First-principles data

crystal, space group, method, Mn²⁺ emission energy [eV]
Ca2MgTeO6, P-1, "a hybrid's calculation of manganese's light (HSE06 ΔSCF on r2SCAN+U's structure, scaled to measurement)", 2.17
MgNa6Cl8 Suzuki phase, -, "a hybrid's calculation of manganese's light (HSE06 ΔSCF on r2SCAN+U's structure, scaled to measurement)", 2.00